Computed values

- cubic dicalcium silicide: PBE shear modulus (Hill average) 24.76 GPa, Young's modulus (Hill average) 60.74 GPa, elastic constant C11 83.05 GPa, elastic constant C12 14.01 GPa, elastic constant C44 19.78 GPa
- Pd2GaBr7 (C2/m): r2SCAN+rVV10 volume 30.3 Å³/atom
- triclinic AgNiF6 (P-1, No. 2): r2SCAN+U density 4.85 g/cm³, energy above competing phases 27 meV/atom
- zircon thorium germanate: r2SCAN+rVV10 volume 14.3 Å³/atom; vs expt.: volume 14.24 Å³/atom (diffraction)
- YNbB4 (Pbam): r2SCAN net moment 0.00 μB/atom
- ZnGeTe2 (Pnma): r2SCAN+D4 energy of formation -0.23 eV/atom
- orthorhombic CrAlGe (Fdd2, No. 43): PBE volume 13.9 Å³/atom
- rocksalt strontium selenide (Fm-3m, No. 225), -0.8% uniaxial strain along [110]: revPBE hole mass (harmonic mean over directions) 0.453 m_e, energy relative to the unstrained cell 0.407 meV/atom, uniaxial stress, positive in tension -0.465 GPa
- rhombohedral VSn3S8 (R-3m, No. 166): PET-OMat-S (machine-learned potential) lowest optical phonon at the zone centre (negative if imaginary) 45.00 cm⁻¹
- Li3Bi (P63/mmc): r2SCAN net moment 0.00 μB/atom
- Ga3Sb2P (Imm2), (010) surface, 12.5 Å film: PBE+D3(BJ) surface electron affinity 4.22 eV
- rock-salt MgS (Fm-3m), at 5 GPa: GW (G0W0@PBE) calculated smallest direct gap 5.780 eV